DFT results

compound, space group, method, atomic volume [Å³ per atom], lab value
colquiriite LiCAF, -, r²SCAN+rVV10, 11.4, volume = 11.63 Å³/atom (diffraction)
Ga₄CO₄, Cmc2₁, r²SCAN, 13.6, -